{"compound": "Ir(001) deposited on Hf-ended SrHfO3(101) (orthorhombic perovskite structure)", "method": "r2SCAN+rVV10 with HSE06 band edges", "Ec − EF at the interface [eV]": 3.13}
{"compound": "Ba2Au2In3", "space_group": "C2/m", "method": "DFT (r2SCAN)", "mean Ba Bader volume [Å3]": 29.2, "mean Au Bader volume [Å3]": 29.9, "mean In Bader volume [Å3]": 28.2}
{"compound": "CoRuGaAl", "space_group": "F-43m", "method": "DFT (r2SCAN)", "volume scaling exponent of the magnetic moment": 6.93, "K [GPa]": 186}
{"compound": "Mo3Al8", "space_group": "C2/m", "method": "DFT (r2SCAN)", "C44 [GPa]": 135, "C55 [GPa]": 121, "C66 [GPa]": 137, "C15 [GPa]": 9.1, "C25 [GPa]": -19.0, "C35 [GPa]": -10.2}
{"compound": "Ba2ScO3F", "space_group": "No. 129", "method": "DFT (r2SCAN)", "volume [Å³ per atom]": 16.7}
{"compound": "AlSeF", "space_group": "P-1", "system": "on the lattice of AlTeF", "method": "optPBE-vdW", "Hill shear modulus [GPa]": 7.13, "modulus of elasticity (Hill average) [GPa]": 15.63, "VRH Poisson's ratio": 0.096}
{"compound": "BaBi", "space_group": "No. 12", "method": "r2SCAN+rVV10", "nearest-neighbour Bi–Bi distance [Å]": 3.05, "minimum Ba–Bi interatomic distance [Å]": 3.55}
{"compound": "PbSnS2(010) surface", "space_group": "No. 12", "system": "film thickness 8.2 Å", "method": "DFT (LDA)", "conduction band minimum below the vacuum level [eV]": 3.76}
{"compound": "La3MoC3", "space_group": "No. 63", "method": "DFT (r2SCAN)", "real part of the dielectric constant at a wavelength of 633 nm": 9.2, "imaginary part of the dielectric constant at a wavelength of 633 nm": 14}
{"compound": "MgSc2Sn", "space_group": "No. 123", "method": "hybrid DFT (HSE06)", "C13 [GPa]": 54.37, "C33 [GPa]": 97.18, "C44 [GPa]": 59.34, "VRH Poisson's ratio": 0.242, "polycrystalline longitudinal sound velocity [km s⁻¹]": 5.325, "transverse wave speed cT in a polycrystalline solid [km s⁻¹]": 3.107}
{"compound": "Y3RhPd2", "space_group": "Cmmm", "method": "DFT (r2SCAN)", "Bader partial charge averaged over Y sites [e]": 1.64, "Bader partial charge averaged over Rh sites [e]": -1.78, "Bader partial charge averaged over Pd sites [e]": -1.57}
{"compound": "cubic GaP(110) on a cubic Si(110) substrate, lattice match 2", "method": "r2SCAN+rVV10", "interfacial work of separation [J/m²]": 2.05, "shortest interatomic distance across the interface [Å]": 2.29, "interfacial dipole energy [eV]": -0.193}
{"compound": "Mg14CoZn", "space_group": "Amm2", "method": "DFT (r2SCAN)", "E_f [eV/atom]": 0.06}
{"compound": "Ba3Ti3O6(BO3)2", "space_group": "No. 189", "system": "neutral barium monovacancy (V_Ba), Ba-rich chemical potentials", "method": "DFT (r2SCAN)", "total magnetic moment change ΔM [Bohr magnetons]": 0.0}
{"compound": "Na5USe5", "space_group": "No. 12", "method": "r2SCAN+rVV10 shifted to the HSE06 gap", "computed absorption onset energy minus bandgap [eV]": 0.09, "direct absorption edge (α = 10 μm⁻¹) [eV]": 2.22, "absorption coefficient at 589 nm from direct transitions [per μm]": 0.60, "ideal solar conversion efficiency of a 0.5 micron thick PV cell without phonon-assisted absorption [%]": 19.7}
{"compound": "Ag2GeS3", "space_group": "Cmc21", "measured": "formation enthalpy = -198 kJ/mol (298 K, EMF)", "method": "revPBE", "E_f [eV/atom]": -0.20}
{"compound": "Y2PbSi", "space_group": "Amm2", "method": "LDA (VWN)", "density of electronic states g(E) within roughly 0.2 eV on either side of the Fermi level [states/eV per atom]": 0.555, "average Fermi velocity [10⁵ m/s]": 4.289}
{"compound": "Sr2AgPtO6", "space_group": "P21/c", "system": "at 300 K", "method": "DFT (r2SCAN)", "intragranular κ_lat along the a axis (grain size 100 nm) [W/(m K)]": 1.8, "intragrain lattice thermal conductivity along b for a grain size of 100 nm [W/(m K)]": 1.9, "grain-interior phonon thermal conductivity parallel to c at 100 nm grain size [W/(m K)]": 2.1}
{"compound": "MgPd15Bi4", "space_group": "P4/mmm", "method": "DFT (r2SCAN)", "E_f [eV/atom]": -0.29}
{"compound": "Zr2Ni7", "space_group": "No. 12", "method": "DFT (r2SCAN)", "electron–phonon coupling constant λ": 0.22, "percentage of the electron-phonon coupling constant λ from the three lowest branches [%]": 16, "superconducting transition temperature [K]": 0.00, "anisotropic superconducting transition temperature [K]": 0.00, "electronic specific heat coefficient γ including electron-phonon enhancement [mJ/(K² mol of formula units)]": 18, "density of states at the Fermi level for both spins [per eV per atom]": 0.71}
{"compound": "U2Co6Al19", "space_group": "No. 12", "method": "DFT (r2SCAN)", "Bader partial charge averaged over U sites [e]": 0.96, "Bader partial charge averaged over Co sites [e]": -4.21, "Bader partial charge averaged over Al sites [e]": 1.23}
{"compound": "Ge3As4", "space_group": "Fd-3m", "method": "DFT (LDA)", "density of electronic states g(E) within roughly 0.4 eV on either side of the Fermi level [states/eV per atom]": 0.577}
{"compound": "dicalcium magnesium disilicate", "space_group": "No. 14", "measured": "Ca2MgSi2O7 (P-421m): optical gap = 7.0 eV (roughly, between 10 K and room temperature, from the excitation spectra of Eu²⁺)", "method": "hybrid DFT (HSE06)", "computed min. direct gap [eV]": 6.51, "computed fundamental gap including spin–orbit effects [eV]": 6.51}
{"compound": "Mn13Fe3", "space_group": "No. 38", "method": "r2SCAN+DMFT at 600 K with a fixed double counting", "smaller of the magnetic-ion shares of the valence and conduction band edge states in DMFT, taken as 0 when no gap exists or a wide band sets it [%]": 0.00, "DMFT average long-lived local moment per Mn atom [Bohr magnetons]": 2.64}
{"compound": "Au2GaSi2", "space_group": "No. 164", "method": "DFT (r2SCAN)", "volumetric mass density [g/cm³]": 8.79, "signed distance to the hull of all other phases (positive above) [meV atom⁻¹]": 36, "E_coh [eV/atom]": 3.86, "electronic density of states at the Fermi level N(EF) [per eV per atom]": 0.21}
{"compound": "CdCo2P2", "space_group": "No. 139", "method": "r2SCAN+rVV10", "E_f [eV/atom]": -0.28}
{"compound": "Mg2CdO3(10-10) surface", "space_group": "No. 164", "system": "top layer O (out of MgO), then Mg (out of MgO) and CdO, from the bulk band edges", "method": "hybrid DFT (HSE06)", "surface ionisation energy [eV]": 8.80}
{"compound": "NiRe/a-ZrO2", "method": "DFT (r2SCAN)", "remark": "a learned potential made the glass", "vacuum WF of the gate electrode with the dielectric removed [eV]": 4.481, "unrelaxed work of separation [J/m²]": 2.218}
{"compound": "interface between Mo3Si and BP(001)", "method": "DFT (r2SCAN)", "specific interface energy γi [J/m²]": 2.02}
{"compound": "CoMnTe", "space_group": "No. 216", "method": "DFT (r2SCAN)", "minimum Co–Mn interatomic distance [Å]": 2.53, "minimum Co–Te interatomic distance [Å]": 2.53}
{"compound": "CaMg6ZnO8", "space_group": "P4/mmm", "method": "hybrid DFT (HSE06)", "computed fundamental gap including spin–orbit effects [eV]": 4.53}
{"compound": "TaNb2Al2", "space_group": "No. 127", "method": "DFT (r2SCAN)", "computed fundamental gap including spin–orbit effects [eV]": 0.00}